r2SCAN+rVV10 gives non-crystalline Si0.6H0.4 (2.170 g/cm3) (remark: a learned potential made the glass) a Born effective charge averaged over H atoms of -0.62 e and a Born effective charge averaged over Si atoms of 0.41 e.
hybrid DFT (HSE06) predicts that CeZrMoO6 (P42nm) has a computed minimum direct band gap of 1.52 eV.
DFT (r2SCAN) gives MgZn2SeO6 (C2/c) a conduction-band Fröhlich electron–phonon coupling constant of 1.49, an e⁻ polaron binding energy of 95 meV, an electron-polaron mass m_pol of 0.43 m₀ and an average ħω_LO of 63 meV.
PBE0 gives a defect pair of a La atom occupying a Zr lattice site and a N atom occupying an O lattice site in monoclinic zirconia an association energy (La_Zr′ + N_O^{••••} ⇌ (La_Zr–N_O)^{•••}, positive = bound) of 1.09 eV, an association energy (La_Zr′ + N_O^{••} ⇌ (La_Zr–N_O)^{•}, positive = bound) of 0.81 eV, an association energy (La_Zr′ + N_O^{•} ⇌ (La_Zr–N_O)^{×}, positive = bound) of 0.70 eV and an association energy (La_Zr′ + N_O′ ⇌ (La_Zr–N_O)′′, positive = bound) of -0.37 eV.
DFT (r2SCAN) gives Cu2InBS4 (I-4) a u_rms of S along c at 298 K of 0.087 Å and an rms displacement of S perpendicular to c at 298 K of 0.085 Å.
r2SCAN+rVV10 gives AuAlTe (C2/m) a DOS at the Fermi level (SOC included) of 0.09 per eV per atom.
DFT (r2SCAN) predicts that Rb2MnFe(CN)6 (R-3m) has a m*_DOS (electrons) of 7.9 m₀, an effective density of states at the conduction band edge at 300 K of 5.6e+20 per cm³, a separation between the lowest conduction band and the next one of the same spin of 0.02 eV, a hole density-of-states effective mass of 31 m₀, an effective density of states in the valence band at 300 K of 4.4e+21 per cm³ and a splitting between the top valence band and the next same-spin band of 0.00 eV.
DD-RSH-CAM predicts that P substituting for S in CdHgC4N4S4 (I-4) (8.33% P) (remark: doubtful) has a computed largest energy gap near the Fermi level of 3.263 eV. Measurements on undoped CdHgC4N4S4 (I-4) find a band gap of 3.27 eV.
r2SCAN+rVV10 gives CaMg2As2 (0001) [P-3m1] covered by Bi (0001) [R-3m] a minimum distance across the interface d_min of 3.06 Å and an interface dipole potential of 0.09 eV.
DFT (r2SCAN) predicts that IrCuB (Fdd2) has a magnetic moment per atom of 0.00 μ_B/atom.
r2SCAN+rVV10 with HSE06 band edges gives a HfTe3 (10-1) [P21/m]/BN (110) [F-43m] Schottky contact (remark: this method failed a lab check: a barrier's change between two metals on one substrate) an electron Schottky barrier of 2.46 eV and a hole Schottky barrier of 3.33 eV.
PET-OMat-S (machine-learned potential) predicts that MgAl8 (I4/mmm) has a lowest optical phonon frequency at Γ (imaginary shown as negative) of 137.2 cm^-1.
r2SCAN+rVV10 gives SrN2O6 (110) [Pa-3] covered by CuAlSe2 (110) [I-42d] a separation work of 0.427 J m⁻², a minimum distance across the interface d_min of 1.88 Å and an interface dipole potential of 1.25 eV.
DFT-PBEsol gives SbTe5 (P2/m) ((001) in-plane biaxial strain of +2%) a volume per atom of 31.6 Å³ per atom.
DFT (LDA) predicts that Hf2SiGeO8 (I-4m2) (remark: doubtful: it includes the strain energy of another functional's geometry) has a ΔH_f of -3.31 eV atom⁻¹.
MACE-MPA-0 (machine-learned potential) gives Mn4Pd3Ni (P4/mmm) a ΔH_f of -0.19 eV atom⁻¹.
DFT (r2SCAN) gives Sc5HfZr2 (Pbam) a real permittivity ε′ at 633 nm of -4.2 and an Im(ε) at 633 nm of 15.
DFT (r2SCAN) predicts that CdIn4P4Se (R3m) (+3.6% shear, axes [1-100] and [11-20]) (remark: without LO-TO splitting) has a maximum zone-center phonon frequency (no LO-TO splitting) of 327 cm^-1.
r2SCAN+rVV10 with HSE06 band edges predicts that the Ti2CCl2–single-layer phosphorene interface (remark: this method failed a lab check: a barrier's change between two contacts, against spectra) has an electron Schottky barrier of 0.815 eV and a hole Schottky barrier of 0.702 eV.
DFT (r2SCAN) predicts that NaBaP3O6N3H3 (C2/m) has an average Na vibrational frequency ω_av of 168 cm^-1, an average Ba vibrational frequency ω_av of 100 cm^-1, an average P vibrational frequency ω_av of 613 cm^-1, an average O vibrational frequency ω_av of 484 cm^-1, an average N vibrational frequency ω_av of 681 cm^-1 and an average H vibrational frequency ω_av of 1664 cm^-1.
r2SCAN+rVV10 gives W3Se2Te4 (P-6m2) (-2.4% uniaxial deformation along [0001]) a strain energy of 2.107 meV per atom and a uniaxial tensile stress (negative in compression) of -1.228 GPa.
hybrid DFT (HSE06) gives a defect pair of a Hf atom occupying a La lattice site and an Y atom occupying a La lattice site in hexagonal lanthanum oxide a (+1/0) charge transition level above the VBM of 4.84 eV and a (0/−1) charge transition level above the VBM of 4.88 eV.
r2SCAN+rVV10 predicts that Cu (111) [Fm-3m] covered by Ru (10-10) [P63/mmc] has a separation work of 3.90 J m⁻², a minimum distance across the interface d_min of 2.39 Å and an interfacial contact potential of -0.0969 eV.
rev-vdW-DF2 gives BaClBr (Pnma) a computed E_gap of 4.68 eV.
DFT-PBEsol predicts that Ta4VW (P4mm) (remark: doubtful) has an energy difference ΔE with respect to the Pmmm ordered configuration of -1.046 meV per atom.
HSEsol predicts that Hg2InSe (C2/m) has a computed E_gap of 0.00 eV.
r2SCAN with HSE06 band edges gives Se vacancy in chalcopyrite AgAlSe2 (I-42d) (in the growth that favours it most) a defect formation energy at mid-gap of 2.05 eV.
DFT (r2SCAN) gives rock-salt hafnium nitride (calculated at 600 K) a median free path ℓ of the phonons that carry heat of 140 nm, a median phonon group velocity (heat-carrying modes) of 2.8 km s⁻¹ and a median lifetime of the phonons responsible for heat conduction of 44 ps.
HSE06+SOC predicts that electrons as charge carriers in ZnGaAlSe4 (I-4) has a Seebeck coefficient at 300 K and a carrier concentration of 1e+18 cm⁻³ of -283 uV/K, a Seebeck coefficient at 300 K and a carrier concentration of 1e+19 cm⁻³ of -114 uV/K and a Seebeck coefficient at 300 K and a carrier concentration of 1e+20 cm⁻³ of -31 uV/K.
DFT (r2SCAN) predicts that YMnRhGe2 (I-4m2) has an incompressibility of 121 GPa.
DFT (r2SCAN) predicts that TiAgCu4 (F-43m) has an electronic density of states near the Fermi level (within about 0.2 eV) of 0.656 states/eV per atom, a ħω_p (directional average) of 3.699 eV and a mean ρ_0 × λ over crystal directions of 10.44 10⁻¹⁶ Ω m².
DFT (r2SCAN) predicts that Y2Ru5Ga9 (I4/mmm) has a zz component of the Y electric-field-gradient tensor in its principal axis system of 11.3 ×10²¹ V/m² and an Y quadrupolar asymmetry parameter η_Q of 0.92.